Calculations on skutterudite CoAs3 (space group Im-3) with revPBE+D3 yield an isotropic shear modulus of 93.1 GPa, an isotropic Young's modulus of 226 GPa, an isotropic Poisson's ratio of 0.211, an elastic constant C11 of 276 GPa, an elastic constant C12 of 57.3 GPa and an elastic constant C13 of 57.3 GPa. Calculations on wurtzite InN (space group P6_3mc) with DFT-HSE06 yield an isotropic shear modulus of 61.6 GPa, an isotropic Young's modulus of 162 GPa, an isotropic Poisson's ratio of 0.313, an elastic constant C11 of 235 GPa, an elastic constant C12 of 111 GPa and an elastic constant C13 of 92.0 GPa. As measured, it has a C12 of 104 GPa (298 K). As measured, InN (P63mc) has a C11 of 225 GPa (film, grazing-incidence inelastic x-ray scattering) and a C13 of 108 GPa (film, grazing-incidence inelastic x-ray scattering). Calculations on alpha-Li2O with SCAN yield an isotropic shear modulus of 76.9 GPa, an isotropic Young's modulus of 179 GPa, an isotropic Poisson's ratio of 0.163, an elastic constant C11 of 225 GPa, an elastic constant C12 of 20.0 GPa and an elastic constant C13 of 20.0 GPa. In experiments on Li2O (Fm-3m), the Young's modulus is 140 GPa (ceramic), the C11 is 202 GPa (300 K, inelastic neutron scattering) and the C12 is 21.5 GPa (300 K, inelastic neutron scattering). With B3LYP, we obtain for Nb4AlC3 MAX phase an isotropic shear modulus of 150 GPa, an isotropic Young's modulus of 366 GPa, an isotropic Poisson's ratio of 0.221, an elastic constant C11 of 436 GPa, an elastic constant C12 of 118 GPa and an elastic constant C13 of 132 GPa. In the lab, it shows a shear modulus of 127 GPa, a Young's modulus of 306 GPa (413 MAX phase) and a Poisson's ratio of 0.2 (413 MAX phase). Calculations on rock-salt EuTe (space group Fm-3m) with DFT-r2SCAN yield an isotropic shear modulus of 25.5 GPa, an isotropic Young's modulus of 62.1 GPa, an isotropic Poisson's ratio of 0.217, an elastic constant C11 of 96.1 GPa, an elastic constant C12 of 6.8 GPa and an elastic constant C13 of 6.8 GPa. Experimentally, it has a C11 of 93.6 GPa (single crystal, 77.6 K, ultrasonic velocities) and a C12 of 6.7 GPa (77.6 K). With revPBE, we obtain for hcp Hf (space group P6_3/mmc) an isotropic shear modulus of 55.8 GPa, an isotropic Young's modulus of 142 GPa, an isotropic Poisson's ratio of 0.271, an elastic constant C11 of 177 GPa, an elastic constant C12 of 66.8 GPa and an elastic constant C13 of 63.7 GPa. As measured, it has a shear modulus of 56 GPa (hcp), a Young's modulus of 141 GPa (97.0 wt% Hf, 2.8 wt% Zr), a Poisson's ratio of 0.26 (hcp, 298 K), a C11 of 181.1 GPa (single crystal, 300 K), a C12 of 77 GPa and a C13 of 65.8 GPa (hcp, single crystal, 73 K, contains 4.1 mass% Zr).